Simulation summary

[r²SCAN] Ba1 Mn2 P2 (I4/mmm, tetragonal): compressional wave velocity v_p = 4.65 km s⁻¹, shear wave velocity = 2.75 km s⁻¹, Debye temperature = 324 K; vs lab value: Debye temperature 348 K (ThCr2Si2-type tetragonal, single crystal, calorimetric, low-temperature heat capacity)
[revPBE] C40 vanadium disilicide: compressional wave velocity v_p = 8.88 km s⁻¹, shear wave velocity = 5.61 km s⁻¹, Debye temperature = 782 K; vs lab value: longitudinal speed of sound 8.76 km/s (by ultrasonic measurement), transverse speed of sound 5.54 km/s (by ultrasonic measurement), Debye temperature 560 K (calorimetric)
[rVV10] LuNi2B2C (I4/mmm): compressional wave velocity v_p = 5.81 km s⁻¹, shear wave velocity = 2.94 km s⁻¹, Debye temperature = 439 K; vs lab value: Debye temperature 360 K (calorimetric, specific heat)
[vdW-DF-cx] Au2 Ge2 La1 (I4/mmm, tetragonal): compressional wave velocity v_p = 3.75 km s⁻¹, shear wave velocity = 1.87 km s⁻¹, Debye temperature = 227 K
[r2SCAN+D3] α-elemental bismuth: compressional wave velocity v_p = 2.40 km s⁻¹, shear wave velocity = 1.31 km s⁻¹, Debye temperature = 126 K; vs lab value: longitudinal speed of sound 2.18 km/s (polycrystal, 293 K), transverse speed of sound 1.1 km/s (293 K, isotropic solid), Debye temperature 119 K (0 K)
[r2SCAN+rVV10] amorphous Si78B22 oxide (remark: a learned potential made the glass): P-wave velocity V_P = 5.41 km s⁻¹, shear wave velocity = 3.22 km s⁻¹
[r2SCAN+rVV10] amorphous BSiON (21.3 at.% B, 18.1 at.% Si, 45.4 at.% O and 15.1 at.% N) (remark: a learned potential made the glass): P-wave velocity V_P = 6.03 km s⁻¹, shear wave velocity = 3.54 km s⁻¹
[revTPSS] corundum-type titanium sesquioxide: compressional wave velocity v_p = 8.62 km s⁻¹, shear wave velocity = 4.37 km s⁻¹, Debye temperature = 668 K; vs lab value: longitudinal speed of sound 8.535 km/s (α-Al2O3 type, 296 K, Hill average of single-crystal constants, ultrasonic pulse), transverse speed of sound 4.543 km/s (α-Al2O3 type, 296 K, Hill average of single-crystal constants, ultrasonic pulse), Debye temperature 674 K (corundum, calorimetric)